HSE06 predicts that Pt2BaAs (I-42d) (pressure: 1.5 GPa) has a calculated bandgap energy of 0.0 eV.

HSE06 gives the Cu2PtFe(1 0 0) surface (I-4m2) (7.4 Å thick layer) a calculated bandgap energy of 0.0 eV.

HSE06 predicts that Eu2Si (Pnma) has a calculated bandgap energy of 0.0 eV.

GW (G₀W₀@r2SCAN) predicts that CrSO4F (C2/c) has a calculated bandgap energy of 5.0 eV.

Experimentally, BiSBr (Pnma) has a band gap of 1.95 eV (experimental value quoted from Springer Materials). HSE06 predicts that demicheleite-(Br) (bismuth thiobromide) (r2SCAN+rVV10 optimized structure) has a calculated bandgap energy of 2.7 eV.

DD-r2SCANH predicts that RbB2NbO6 (R-3) has a calculated bandgap energy of 5.3 eV.

r2SCAN predicts that Al9HfLi2 (P4/mmm) has a calculated bandgap energy of 0.0 eV.

HSE06 gives the CuAuNi2(1 1 0) surface (P4mm) (3.8 Å thick layer) a calculated bandgap energy of 0.0 eV.

r2SCAN gives PdCu2Te4 (Imma) a calculated bandgap energy of 0.0 eV.

HSE06 gives V3ScBa2O11 (P2_1/c) a calculated bandgap energy of 4.8 eV.

r2SCAN gives AlNi4Hf2Mg (P-3m1) (+1% (10-10) biaxial strain, out-of-plane dimension fixed) a calculated bandgap energy of 0.0 eV.

r2SCAN+U gives divanadium trisulfate (C2/c) a calculated bandgap energy of 1.3 eV.